First-principles data

Q: What does WC give for Al$_{3}$GaP$_{2}$As$_{2}$ (P$\bar{4}$m2)?
A: The cell volume per atom is 22 Å³/atom.

Q: What does r2SCAN give for WPb$_{2}$O$_{4}$F$_{2}$ (Aea2)?
A: The cell volume per atom is 15 Å³/atom.

Task: estimate the LDA result for CaCl2 (Fm-3m).
Answer: cell volume per atom 23 Å³/atom
Experiment gives CaCl2 (Pnnm) a volume of 28.09 Å³/atom (diffraction).

Task: estimate the r2SCAN result for D022 Ni$_{3}$V.
Answer: cell volume per atom 11 Å³/atom
Experimentally, it has a volume of 11.31 Å³/atom (diffraction).

Task: estimate the PBE+D3 result for B$_{2}$NP (Cm) (-1.5% uniaxial deformation along [010]).
Answer: cell volume per atom 10 Å³/atom

Task: estimate the PBE result for SiSn (Cm).
Answer: cell volume per atom 28 Å³/atom

Q: What does r2SCAN+rVV10 give for BeRbCl$_{3}$ (C2/m)?
A: The cell volume per atom is 25 Å³/atom.

Task: estimate the r2SCAN result for B2 AlIr (Pm$\bar{3}$m) (at p = 8 GPa).
Answer: cell volume per atom 13 Å³/atom